Simulation summary

1. Ag<sub>2</sub>CuBa<sub>6</sub> (P2<sub>1</sub>/c): r2SCAN volume per atom 46 Å3/atom
2. AuSb (P2<sub>1</sub>/m): r2SCAN density of states within about 0.4 eV of the Fermi energy 0.391 states/eV per atom
3. Ni<sub>6</sub>Er<sub>3</sub>Si<sub>2</sub> (Im-3m): r2SCAN elastic stiffness constant C<sub>11</sub> 216 GPa, elastic stiffness constant C<sub>12</sub> 94.7 GPa, elastic stiffness constant C<sub>44</sub> 93.1 GPa
4. AuBi<sub>3</sub>O<sub>6</sub> (P2/m): r2SCAN clamped-ion dielectric permittivity ε(∞) 6.37, lattice contribution to the permittivity ε<sub>latt</sub> 42.9, refractive index 2.52, optical anisotropy Δn 0.220, reflectance R (hν < E<sub>g</sub>) 0.187, electronic polarizability α<sub>e</sub> 23.7 Å³ per formula unit
5. P42/mnm V8N(100) on Fm-3m Cu(100), fit 4: r2SCAN+rVV10 interfacial work of separation 4.49 J m⁻², shortest distance across the interface 2.41 Å, work function difference (V<sub>8</sub>N minus Cu) 0.291 eV
6. Ca<sub>2</sub>SeH<sub>2</sub> (I4/mmm): HSE06 theoretical min. direct gap 3.232 eV, hole effective mass m<sub>h</sub>* harmonically averaged over directions 0.663 mₑ, G<sub>H</sub> 28.80 GPa, Young's modulus (Voigt–Reuss–Hill average) 72.66 GPa, C<sub>11</sub> 129.8 GPa, C<sub>12</sub> 10.71 GPa
7. Nb2V2CN3 (P3m1): PBEsol volume per atom 10 Å3/atom
8. BiAlPd<sub>2</sub> (P4/mmm): r2SCAN density of electronic states at ε<sub>F</sub> 0.37 per eV per atom
9. RhZr (Pnma): r2SCAN shear modulus of elasticity 50.3 GPa, Young's modulus 137 GPa, Poisson's ratio ν 0.36, crystal density 8.91 g cm⁻³, bulk modulus of elasticity 165 GPa, Ranganathan–Ostoja-Starzewski anisotropy index 0.25
10. ThNiF<sub>6</sub> (Fm-3m): r2SCAN+U number of electrons in occupied 2p states per F atom 5.5, centroid of the occupied F 2p PDOS (E<sub>VBM</sub> = 0) -2.65 eV
11. Cs2KAuF6 (Fm-3m): r2SCAN shortest Au–F bond length 2.12 Å, shortest K–F bond length 2.52 Å, shortest Cs–F bond length 3.29 Å
12. orthorhombic lithium orthothiostannate: r2SCAN Li rms displacement from equilibrium along a, ⟨u_a²⟩^(1/2), at 298 K 0.149 Å, r.m.s. amplitude of vibration of lithium parallel to the b axis at 298 K 0.196 Å, Li c-axis RMS displacement at 298 K 0.196 Å, Sn rms displacement from equilibrium along a, ⟨u_a²⟩^(1/2), at 298 K 0.110 Å, r.m.s. amplitude of vibration of tin parallel to the b axis at 298 K 0.111 Å, Sn c-axis RMS displacement at 298 K 0.102 Å
13. Zn<sub>2</sub>RuBaGe (P4/mmm): r2SCAN spectral reflectance R(λ) at 450 nm 41 %, spectral reflectance R(λ) at 550 nm 39 %, spectral reflectance R(λ) at 633 nm 40 %, spectral reflectance R(λ) at 650 nm 40 %
14. Ni<sub>2</sub>Fe<sub>3</sub>TiP<sub>6</sub>O<sub>24</sub> (R3): r2SCAN+U magnetic moment per atom 0.5 Bohr magnetons per atom
15. MnMg<sub>3</sub>O<sub>4</sub> (I4/mmm): r2SCAN+U magnetic moment per atom 0.0 Bohr magnetons per atom
16. InCu<sub>2</sub>RuY<sub>4</sub> (R-3m): r2SCAN (remark: metallic, and in good metals electrons carry most of the heat) Pugh's ratio B/G 2.47, v<sub>l</sub> 4.31 km/s, transverse sound velocity 2.21 km/s, Debye-averaged speed of sound 2.48 km/s, Debye temperature 263 K, minimum lattice contribution to the thermal conductivity 0.62 W m⁻¹ K⁻¹
17. Zn<sub>0.625</sub>Cd<sub>0.375</sub>S<sub>0.125</sub>Te<sub>0.875</sub>/Cd<sub>0.5625</sub>Mg<sub>0.4375</sub>Se, (001) orientation, at the in-plane lattice constant of GaSb: HSE06 with spin–orbit coupling E<sub>c</sub>(Cd<sub>0.5625</sub>Mg<sub>0.4375</sub>Se) - E<sub>c</sub>(Zn<sub>0.625</sub>Cd<sub>0.375</sub>S<sub>0.125</sub>Te<sub>0.875</sub>) -0.317 eV, E<sub>v</sub>(Zn<sub>0.625</sub>Cd<sub>0.375</sub>S<sub>0.125</sub>Te<sub>0.875</sub>) - E<sub>v</sub>(Cd<sub>0.5625</sub>Mg<sub>0.4375</sub>Se) 1.09 eV, theoretical band gap of Zn<sub>0.625</sub>Cd<sub>0.375</sub>S<sub>0.125</sub>Te<sub>0.875</sub> 1.40 eV, theoretical band gap of Cd<sub>0.5625</sub>Mg<sub>0.4375</sub>Se 2.17 eV
18. Ti8CN4 (R-3m), neutral Ti vacancy (3-fold site), 26-atom cell: LDA density of states within about 0.4 eV of the Fermi energy 0.523 states/eV per atom
19. tetragonal HfO<sub>2</sub>(001)/Si<sub>2</sub>N<sub>2</sub>O(110) interface: r2SCAN+rVV10 interfacial work of separation 2.82 J m⁻², shortest distance across the interface 1.66 Å, interfacial dipole energy -0.15 eV
20. PdPt2Ge4 (C2/m): r2SCAN optical absorption per unit volume of a small spherical particle in water between 400 and 700 nm 15 μm²/μm³, optical absorption per unit volume of a small spherical particle in water between 700 and 1350 nm 4.3 μm²/μm³
21. RhAuSe<sub>4</sub> (P2/m): r2SCAN elastic stiffness constant C<sub>44</sub> 41.7 GPa, elastic stiffness constant C<sub>55</sub> 25.3 GPa, elastic stiffness constant C<sub>66</sub> 42.1 GPa, elastic stiffness constant C<sub>15</sub> 2.9 GPa, elastic stiffness constant C<sub>25</sub> -17.3 GPa, elastic stiffness constant C<sub>35</sub> -9.2 GPa
22. FeCu<sub>2</sub>GeS<sub>4</sub> (I-42m), neutral sulfur monovacancy (V<sub>S</sub>), S-rich regime: r2SCAN defect formation energy 2.6 eV
23. TaPd<sub>2</sub> on a Si(100) substrate: r2SCAN with HSE06 band edges (remark: this method failed its lab check) Schottky barrier to the conduction band 0.63 eV, Schottky barrier to the valence band 0.49 eV
24. BaEuO<sub>2</sub>H<sub>2</sub>Cl<sub>2</sub> (P3m1): r2SCAN Ba-site V<sub>zz</sub> 9.18 ×10²¹ V/m², quadrupole asymmetry parameter for barium 0.00, absolute value of the nuclear quadrupole coupling constant of barium 52.4 MHz, maximum barium nuclear quadrupole resonance (NQR) frequency 26.2 MHz, Eu-site V<sub>zz</sub> 14.6 ×10²¹ V/m², quadrupole asymmetry parameter for europium 0.00
25. NaGaO<sub>2</sub> (sodium gallate) (R-3m), (0001) in-plane biaxial strain of +1%: HSE06 lowest optical phonon frequency at Γ (imaginary shown as negative) 167.6 cm-1
26. Sr<sub>0.375</sub>Ba<sub>0.625</sub>Gd<sub>2</sub>O<sub>4</sub> (Pnma), configurationally random alloy: r2SCAN mean magnitude of m<sub>s</sub>(Gd) inside atomic spheres 6.84 Bohr magnetons
27. LaMgPt2Ga (I-4m2): r2SCAN number of electrons in occupied 5d states per La atom 2.0, centroid of the occupied La 5d PDOS (E<sub>F</sub> = 0) -2.93 eV, number of electrons in occupied 4f states per La atom 0.2, centroid of the occupied La 4f PDOS (E<sub>F</sub> = 0) -2.38 eV, number of electrons in occupied 5d states per Pt atom 9.1, centroid of the occupied Pt 5d PDOS (E<sub>F</sub> = 0) -3.56 eV
28. Y3Mg2Au3Cd (Amm2): r2SCAN optical absorption per unit volume of a small spherical particle in water between 400 and 700 nm 24 μm²/μm³, optical absorption per unit volume of a small spherical particle in water between 700 and 1350 nm 6.3 μm²/μm³
29. Sn<sub>2</sub>MnBaSe<sub>4</sub> (Cmcm): r2SCAN+rVV10 magnetic moment per atom 0.0 Bohr magnetons per atom
30. CsTaS3 (P63mc): r2SCAN+rVV10 volume per atom 27 Å3/atom
31. inverse spinel magnesium ferrite (Imma): r2SCAN+rVV10 volume per atom 10 Å3/atom; vs experiment: MgFe2O4 (P4122): volume = 9.98 Å³/atom (diffraction)
32. SnCdTl<sub>2</sub>Te<sub>4</sub> (I-42m), 300 K: r2SCAN+rVV10 κ<sub>L</sub> along a 0.26 W m⁻¹ K⁻¹, lattice thermal conductivity along [010] 0.26 W m⁻¹ K⁻¹, LTC along the c-axis 0.63 W m⁻¹ K⁻¹